{"formula": "tetragonal RbFeAs", "sg": "No. 129", "xc": "r2SCAN+rVV10", "computed min. direct gap [eV]": 0.57}
{"formula": "cubic ScCuSn", "sg": "No. 216", "xc": "DFT-PBEsol", "lowest ω_opt(Γ) (< 0 if imaginary) [cm^-1]": 185.7}
{"formula": "SrTl2Sn", "sg": "P4/mmm", "xc": "DFT-r2SCAN", "volume per atom [Å³/atom]": 29.8}
{"formula": "indium phosphide (InP)", "xc": "PBE+D3", "volume per atom [Å³/atom]": 26.3, "lab value": "volume 25.27 Å³/atom (diffraction)"}
{"formula": "monoclinic gallium tribromide (GaBr₃)", "sg": "No. 14", "xc": "DFT-r2SCAN", "Ga EFG V_zz [10²¹ V/m²]": -9.87, "EFG asymmetry parameter η at Ga": 0.69, "NQR frequency ν_NQR of gallium-69 [MHz]": 21.94, "nuclear quadrupole coupling constant (NQCC) of gallium-69 [MHz]": 40.80}
{"formula": "orthorhombic FeRhAs", "sg": "No. 62", "xc": "DFT-PBE", "maximum magnetic moment on an individual atom [μB]": 2.27, "saturation magnetisation μ_0M_s [T]": 0.61, "magnitude of the spin polarization at the Fermi level [%]": 41, "energy of the lowest non-ferromagnetic order relative to the ferromagnetic state [meV per magnetic atom]": 51}
{"formula": "tetragonal NbSiAs", "sg": "No. 129", "case": "(001) plane strained biaxially by -1%", "xc": "MACE-MPA-0 (machine-learned potential)", "strain energy per atom [meV atom⁻¹]": 3.796, "average in-plane normal stress (+ tensile, − compressive) [GPa]": -3.689}
{"formula": "UVSe3", "sg": "Pnma", "xc": "DFT-r2SCAN", "computed VBM–CBM gap [eV]": 0.20}
{"formula": "orthorhombic Ca₂BCF₃", "sg": "No. 64", "xc": "r2SCAN+rVV10 with independent particles and HSE06's gap, where absorption reaches 1 per μm", "remark": "by direct transitions alone, 0.03 eV above the indirect gap", "photon energy at which the absorption coefficient reaches 1 μm⁻¹ [eV]": 1.85}
{"formula": "trigonal iron thiogallate", "xc": "r2SCAN+rVV10", "volume per atom [Å³/atom]": 19.9, "lab value": "volume 19.91 Å³/atom (diffraction)"}
{"formula": "orthorhombic nickel monoboride (NiB)", "sg": "No. 63", "xc": "DFT-PBEsol", "volume per atom [Å³/atom]": 7.8, "lab value": "volume 8.02 Å³/atom (diffraction)"}
{"formula": "tetragonal IrCu", "sg": "No. 123", "case": "at the lattice parameters of NiCu", "xc": "DFT-PBE", "density of states within about 0.2 eV of the Fermi energy [states/eV per atom]": 1.207, "average band velocity magnitude at E_F [10⁵ m/s]": 4.177}
{"formula": "tetragonal vanadium pentoxide (V₂O₅)", "sg": "No. 80", "case": "without spin polarization", "xc": "DFT-r2SCAN", "formation enthalpy [eV atom⁻¹]": -2.42, "lab value": "V2O5 (Pmmn): formation enthalpy -1550 kJ/mol, or -2.295 eV/atom (298 K, Kubaschewski thermochemical tables)"}
{"formula": "tetragonal Tl₄PbTe₃", "sg": "No. 140", "case": "(001) plane strained biaxially by +2.25%", "xc": "DFT-r2SCAN", "strain energy per atom [meV atom⁻¹]": 5.461, "average in-plane normal stress (+ tensile, − compressive) [GPa]": 1.139}
{"formula": "LiAu2Ga", "sg": "Fm-3m", "xc": "DFT-r2SCAN", "density [g cm⁻³]": 12.60, "cohesive energy per atom [eV atom⁻¹]": 3.23, "N(E_F) [per eV per atom]": 0.25}
{"formula": "trigonal Ge₂TeO₆", "sg": "No. 162", "xc": "DFT-r2SCAN", "density [g cm⁻³]": 6.22, "E_hull (compound itself excluded from the hull) [meV atom⁻¹]": 114, "cohesive energy per atom [eV atom⁻¹]": 4.46}
{"formula": "Sr5Mg6Hg4P10", "sg": "C2/m", "xc": "DFT-r2SCAN", "ε_elec from r2SCAN": 9.09}
{"formula": "hexagonal CuBaAs", "sg": "No. 187", "xc": "DFT-PBEsol", "lowest ω_opt(Γ) (< 0 if imaginary) [cm^-1]": 100.1}
{"formula": "orthorhombic MgPH₂Br", "sg": "No. 24", "xc": "DFT-r2SCAN", "volume per atom [Å³/atom]": 23.5}
{"formula": "PbFCl-type LaSeF", "sg": "P4/nmm", "xc": "DFT-r2SCAN", "density [g cm⁻³]": 6.36, "E_hull (compound itself excluded from the hull) [meV atom⁻¹]": 8, "cohesive energy per atom [eV atom⁻¹]": 5.78}
{"formula": "Ta₂SeS₃", "case": "2D sheet", "xc": "DFT-PBE", "WF [eV]": 5.76}
{"formula": "Ba3(CN2)Cl4", "sg": "R-3m", "xc": "r2SCAN+rVV10", "highest Γ-point phonon frequency without LO–TO splitting [cm^-1]": 2030}
{"formula": "zinc-blende ZnSe", "sg": "F-43m", "case": "-1% uniaxial strain along [111]", "xc": "MACE-MPA-0 (machine-learned potential)", "strain energy per atom [meV atom⁻¹]": 0.689, "longitudinal stress in uniaxial tension (+) or compression (−) [GPa]": -0.922}
{"formula": "orthorhombic Ba₂PtIrN₂", "sg": "No. 47", "xc": "DFT-r2SCAN", "phonon-limited resistivity at 300 K along the most conductive direction (r2SCAN) [μΩ cm]": 3.48, "maximum-to-minimum directional resistivity ratio from the r²SCAN functional": 11.50, "r2SCAN electron-phonon resistivity at 77 K in the Ziman approximation [μΩ cm]": 0.73, "temperature coefficient of resistivity (TCR) due to electron-phonon scattering at 300 K, calculated with r2SCAN [% per K]": 0.451, "Drude momentum relaxation time at T = 300 K calculated with r²SCAN [fs]": 42.5, "r2SCAN plasma frequency [eV]": 4.70}
{"formula": "rhombohedral CsLaFeI₇", "sg": "No. 160", "xc": "DFT-PBE", "volume per atom [Å³/atom]": 50.1}
{"formula": "cubic Ba₂TiReO₆", "sg": "No. 225", "xc": "DFT-HSE06", "maximum magnetic moment on an individual atom [μB]": 1.37, "saturation magnetisation μ_0M_s [T]": 0.00, "energy of the lowest non-ferromagnetic order relative to the ferromagnetic state [meV per magnetic atom]": -117}
{"formula": "4H-zinc sulfide", "case": "(0001) plane strained biaxially by +3.6%", "xc": "DFT-PBEsol", "volume per atom [Å³/atom]": 20.2, "lab value": "unstrained ZnS (4-layer polytype, P63mc): volume 19.81 Å³/atom (diffraction)"}
{"formula": "cubic CuZnGe", "sg": "No. 216", "case": "wavelength: 633, thickness: 10", "xc": "PBEsol, for the best-conducting or the mean polarisation", "remark": "above a zero of ε1 at 1.95 eV that is too damped to count", "lowest plasmon excitation energy (polarization-averaged or polarized along the best-conducting direction) [eV]": 15.49}
{"formula": "tetragonal Zr₂V₃C₂N₃", "sg": "No. 107", "case": "at the lattice parameters of Zr₂Nb₃C₂N₃", "xc": "DFT (LDA)", "density of states within about 0.2 eV of the Fermi energy [states/eV per atom]": 0.819, "degree of spin polarisation around E_F [%]": 3.68, "maximum spin magnetic moment on a single atom [μB]": 0.200}
{"formula": "tetragonal Tl₂CdSiSe₄", "sg": "No. 121", "xc": "r2SCAN+rVV10", "formation enthalpy [eV atom⁻¹]": -0.60}
{"formula": "tetragonal GaAlP₂", "sg": "No. 115", "xc": "DFT-PBEsol", "unit-cell parameter a [Å]": 3.856, "cell parameter along the c axis [Å]": 5.448, "density [g cm⁻³]": 3.252, "average nearest-neighbor distance [Å]": 2.361}
{"formula": "Zr2Ni2Sn", "sg": "P4/mbm", "xc": "DFT-r2SCAN", "formation enthalpy [eV atom⁻¹]": -0.59}